crystal & symmetry & system & experiment & theory & remark & result \\
\hline
zinc-blende InSb & F-43m & In on Sb's site & - & r2SCAN+rVV10 with HSE06 band edges & further charges may be stable & trap level E$_t$ − E$_v$ (0/-) 0.07 eV; trap depth E$_c$ − E$_t$ (0/-) 0.30 eV \\
Ge$_{0.44}$Se$_{0.37}$Sb$_{0.19}$ glass & - & - & - & r2SCAN+rVV10 & a learned potential made the glass; its conductivities tend to be high & κ$_{min}$ (Cahill-Pohl, 300 K) 0.38 W/m·K; Cahill-Pohl minimum thermal conductivity at high temperature 0.39 W/m·K; longitudinal sound speed c$_L$ 2.93 km/s; v$_T$ 1.65 km/s \\
YSi$_3$N$_5$ & P2$_1$2$_1$2$_1$ & O-for-N substitution (ON), 4a site (0.18, 0.7, 0.7), most favorable growth conditions for the defect & - & r2SCAN with HSE06 band edges & - & formation energy at the VBM for charge state +1 -1.96 eV; formation energy at the VBM for charge state -1 6.17 eV \\
Sr$_2$CoOsO$_6$ & P$\bar{1}$ & - & - & r2SCAN+U & - & shortest Os–O bond length 1.90 Å; shortest Co–O bond length 2.04 Å; shortest Sr–O bond length 2.52 Å \\
Na$_4$Ni$_7$(PO$_4$)$_6$ & Cm & - & - & r2SCAN+U & - & Weiss temperature θ$_W$ -3.3 K \\
CaAgSn & Imm2 & - & - & DFT-r2SCAN & - & shortest Ag–Sn bond length 2.78 Å; shortest Ca–Sn bond length 3.14 Å; shortest Ca–Ag bond length 3.18 Å \\
Sc$_2$Pt$_2$SnTe & P$\bar{4}$m2 & - & - & r2SCAN+rVV10 & - & net magnetic moment μ 0.00 μB/atom \\
Li2Ti3O7 & P21/m & - & - & DFT-r2SCAN & - & static dielectric constant κ 21.9 \\
TiMo2NiP4 & P-3m1 & - & - & DFT-r2SCAN & - & ρλ figure of merit along the worst transport axis 28.3 ×10⁻¹⁶ Ω m² \\
Ti$_4$V$_4$Mo$_3$ & C2/m & - & - & DFT-r2SCAN & - & average Bader volume of Ti 12.0 Å³; average Bader volume of V 14.4 Å³; average Bader volume of Mo 21.0 Å³ \\
film of tetragonal WSi$_2$(001) on cubic RuAl(110), coincidence cell 2 & - & - & - & r2SCAN+rVV10 & - & work of separation 4.33 J m-2; shortest interatomic distance across the interface 2.25 Å; ΔΦ (WSi$_2$ relative to RuAl) -0.212 eV \\
ordered Hf$_{0.5}$Zr$_{2.5}$In & Pbam & - & - & DFT-r2SCAN & - & total DOS at the Fermi energy calculated with SOC 0.71 per eV per atom \\
Y$_2$Sc$_3$ & I4/mmm & - & - & DFT-r2SCAN & - & width of the energy range where the principal components of Re ε differ in sign 0.00 eV; average interband contribution to Im(ε) in the 800–2500 nm range 33 \\
SrCa4S5 & C2/m & - & - & DFT-r2SCAN & - & vibrational Helmholtz free energy at 50 K 35 meV atom⁻¹; vibrational Helmholtz free energy at 100 K 33 meV atom⁻¹; vibrational Helmholtz free energy at 200 K 18 meV atom⁻¹; vibrational Helmholtz free energy at 298 K -7 meV atom⁻¹; vibrational Helmholtz free energy at 600 K -127 meV atom⁻¹; vibrational Helmholtz free energy at 1000 K -346 meV atom⁻¹ \\
Cs$_3$Eu$_2$Cl$_9$ & P$\bar{3}$m1 & - & - & r2SCAN+rVV10 & - & volume per atom 32.5 Å^3/atom \\
Cd$_5$STe$_3$Se & P1 & - & - & DFT-HSE06 & - & volume per atom 31.8 Å^3/atom \\
La$_3$AuGa$_3$Ge$_2$ & P$\bar{6}$2m & - & - & DFT-r2SCAN & - & Ga NQCC (absolute value) 16.6 MHz; position of the highest-frequency peak in the gallium NQR spectrum 8.82 MHz; EFG V$_{zz}$ (Ge) -16.5 ×10²¹ V/m²; Ge-site field-gradient asymmetry parameter 0.00; Ge NQCC (absolute value) 78.2 MHz; position of the highest-frequency peak in the germanium NQR spectrum 13.0 MHz \\
SiPN$_3$(11$\bar{1}$) slab & Cc & - & - & DFT-r2SCAN & may be polar & specific surface energy 2.01 J m-2 \\
CaPd$_2$Ag$_3$ & P6/mmm & - & - & DFT-r2SCAN & - & width of the energy range where the principal components of Re ε differ in sign 0.00 eV; average interband contribution to Im(ε) in the 800–2500 nm range 26 \\
Ir2AuZn4 & Cmmm & - & - & DFT-r2SCAN & - & compression modulus 167 GPa \\
Rh$_2$WO$_6$(110) slab & P4$_2$/mnm & - & - & DFT-r2SCAN & - & E$_{vac}$ − E$_F$ 5.88 eV \\
B$_3$NP$_2$ & Imm2 & - & - & DFT-PBEsol & - & longitudinal acoustic velocity (polycrystalline average) 12.08 km/s; transverse wave speed c$_T$ in a polycrystalline solid 7.757 km/s; elastic-constant Debye temperature T$_D$ 1197 K \\
rhombohedral lanthanum ferrite & - & uniaxially strained by -1% along [11$\bar{2}$0] & unstrained LaFeO3 (Pnma): volume 12.14 Å³/atom (275 K, diffraction) & DFT-PBEsol & doubtful & volume per atom 11.1 Å^3/atom \\
Gd$_3$GaO & Pm$\bar{3}$m & uniaxially strained by -2.4% along [001] & - & DFT-PBEsol & not the ground state & N(E) within ~0.2 eV of E$_F$ 0.978 states/eV per atom; electron spin polarization in an energy window around E$_F$ -49.42 %; largest on-site spin moment 6.898 Bohr magnetons; strain energy per atom 6.224 meV atom⁻¹; uniaxial stress (+ tensile, − compressive) -4.162 GPa \\
DyOs$_2$Si$_2$(103) slab & I4/mmm & Os-terminated, with Si beneath & - & DFT-r2SCAN & - & mean tensile surface stress (τ$_{11}$ + τ$_{22}$)/2 0.4 N/m \\
CrSi2 & Fddd & - & - & PBEsol+DMFT & - & largest lasting magnetic moment of any d shell in the paramagnetic regime 0.083 Bohr magnetons; largest instantaneous d-shell moment m$_{inst}$ 1.824 Bohr magnetons \\
RhAuBi2 & P-3m1 & - & - & DFT-r2SCAN & - & shortest Rh–Au bond length 2.80 Å; shortest Rh–Bi bond length 2.81 Å \\
MnPdAu2 & P4/mmm & - & - & DFT-r2SCAN & - & average Bader volume of Mn 10.9 Å³; average Bader volume of Pd 15.9 Å³; average Bader volume of Au 19.3 Å³ \\
Ta6Ru5Rh & C2/m & (100) surface, 12.5 Å film & - & DFT-r2SCAN & - & E$_{vac}$ − E$_F$ 4.53 eV \\
Mg$_3$In$_2$ & R$\bar{3}$m & - & - & DFT-r2SCAN & - & reflectance at 450 nm 86 %; reflectance at 550 nm 83 %; reflectance at 633 nm 84 %; reflectance at 650 nm 84 % \\
PoS (polonium monosulfide) & P1 & - & - & r2SCAN shifted to the HSE06 gap with spin–orbit coupling & - & refractive index at 589 nm in a direction 10° from the a axis 3.74; refractive index n at 43° from [010] (λ = 589 nm) 3.99; index of refraction at 589 nm for light polarized 24° from the c-axis 5.01 \\
SrAl$_2$(P$_2$O$_7$)$_2$ & P$\bar{1}$ & - & - & DFT-r2SCAN & - & maximum phonon frequency 1306 1/cm; maximum ω$_{LO}$(Γ) 1305 1/cm; average phonon frequency ⟨ω⟩ 538 1/cm; θ$_D$ (from mean phonon frequency) 1031 K; largest frequency gap in the phonon band structure 144 1/cm; energy of zero-point lattice vibrations 100.0 meV atom⁻¹ \\